YBO3 (Pnma) / hybrid DFT (HSE06) / theoretical band gap 6.67 eV
LaAu3Te3 (R-3) / hybrid DFT (HSE06) / theoretical band gap 0.23 eV
RbFeO6I (P312) / revPBE0 / theoretical band gap 3.84 eV
Ga1 Mg4 Sn5 (P4/mmm) / HISS / theoretical band gap 0.00 eV
Al1 Mn1 Se5 Sr2 (Cmc2₁) / hybrid DFT (HSE06) / theoretical band gap 0.00 eV
InTi2F8 (Immm) / hybrid DFT (HSE06) / theoretical band gap 0.00 eV
CoC8O4F4·4H2O (P-1) / hybrid DFT (HSE06) / theoretical band gap 4.03 eV
chromium monoboride (CrB) (Cmcm), no spin / DFT (r2SCAN) / theoretical band gap 0.00 eV; vs observed: CrB (orthorhombic, Bf type, Cmcm): band gap = 0 eV (metallic, no gap)
M'-type yttrium orthotantalate / revPBE+D3 / theoretical band gap 4.11 eV; vs observed: band gap = 5.1 eV (powder, absorption edge and luminescence excitation)
Hf1 Pt1 S4 (P-3m1), on the lattice of TiPtS4 / rev-vdW-DF2 / theoretical band gap 0.23 eV
Fe9 Pd1 Pt2 (P4/mmm), -1% uniaxial strain along [001] / DFT (r2SCAN) / theoretical band gap 0.00 eV
Al2 Na2 Se3 (C2/m) / DFT (r2SCAN) / theoretical band gap 2.24 eV
Ag1 Ga1 O4 Pt1 (Imma) / hybrid DFT (HSE06) / theoretical band gap 2.16 eV
indium orthoarsenate (InAsO₄) (I4₁/amd), (100) face, 10.3 Å film / HSEsol / theoretical band gap 3.55 eV
Al1 Pt2 (Pnma), +1.5% biaxial strain in the (100) plane, other dimensions held / r2SCAN-L / theoretical band gap 0.00 eV
Bi1 Br3 I3 Na2 Tl1 (P1) / hybrid DFT (HSE06) / theoretical band gap 3.11 eV